DFT results

Q: What does HSE06@PBE give for SrMoSe₄ (space group I4₁/a, #88)?
A: The calculated smallest direct gap is 1.243 eV.

In the lab, Al0.5In0.5N (alloy, wurtzite, P63mc) shows an optical gap of 2.56 eV (film, sputtered on sapphire, degenerate n-type 10^20-10^21 cm-3, Burstein-Moss shifted).
Q: What does HSE06@PBE give for InAlN₂ (space group R3̄m, #166)?
A: The calculated smallest direct gap is 3.518 eV.

In experiments on BN (hexagonal (h-BN), P63/mmc), the smallest direct gap is 6.4 eV (film, 300 K, photocurrent spectroscopy).
Q: What does GW (G₀W₀@PBE) give for zinc-blende BN ((110) in-plane biaxial strain of +3%)?
A: The calculated smallest direct gap is 10.08 eV.

Task: estimate the HSE06@PBE result for GaAlSb₂ (space group P4̄m2, #115) ((001) in-plane biaxial strain of -1.2%).
Answer: calculated smallest direct gap 1.185 eV

Q: What does r²SCAN give for LiC (space group Immm, #71)?
A: The calculated smallest direct gap is 3.796 eV.

Q: What does GW (G₀W₀@PBEsol) give for KLiTe (space group P4/nmm, #129)?
A: The calculated smallest direct gap is 3.788 eV.

Task: estimate the PBE result for 2H-CuInO₂ (space group P6₃/mmc, #194).
Answer: calculated smallest direct gap 0.726 eV

Q: What does PBE+D3 give for the (112̄0) face of InAlS₃ (space group R3c, #161) (12.6 Å thick)?
A: The calculated smallest direct gap is 1.097 eV.